Computed values

Task: estimate the HSEsol result for YNiSb (F-43m).
Answer: volume 20 Å³/atom
In the lab, it shows a volume of 20.96 Å³/atom (diffraction).

Q: What does r2SCAN give for K$_5$NaO$_3$ (C2/m)?
A: The nearest neighbours (Na–O) is 2.34 Å and the nearest neighbours (K–O) is 2.55 Å.

Task: estimate the r2SCAN result for Ag$_3$Ba$_2$Pt (Fmmm).
Answer: reflectance (450 nm) 41 %, reflectance (550 nm) 46 %, reflectance (633 nm) 44 % and reflectance (650 nm) 44 %

Task: estimate the r2SCAN result for Ba2ThPuO6 (I4/m).
Answer: cohesive energy 6.49 eV/atom, density 8.03 g/cm³ and formation energy with spin-orbit coupling -3.473 eV/atom

Task: estimate the PBEsol result for Y3SnC (Pm-3m).
Answer: density of states within about 0.2 eV of the Fermi level 0.426 states/eV per atom

Task: estimate the r2SCAN result for Nd$_2$O$_2$S (P$\bar{3}$m1).
Answer: shear modulus 60.1 GPa, Young's modulus 154 GPa, Poisson ratio 0.28, density 6.27 g/cm³, hydrostatic bulk modulus 115 GPa and universal anisotropy index 0.09
As measured, it has a density of 6.22 g/cm³.

Q: What does r2SCAN+SOC give for a neutral Pd vacancy in HfPd3 (Pm-3m) (32-atom cell, Hf-rich)?
A: The formation energy is 1.3 eV.

Task: estimate the r2SCAN result for Mn$_2$RuTi$_3$ (P4/mmm).
Answer: nearest neighbours (Ti–Mn) 2.62 Å and nearest neighbours (Ti–Ru) 2.64 Å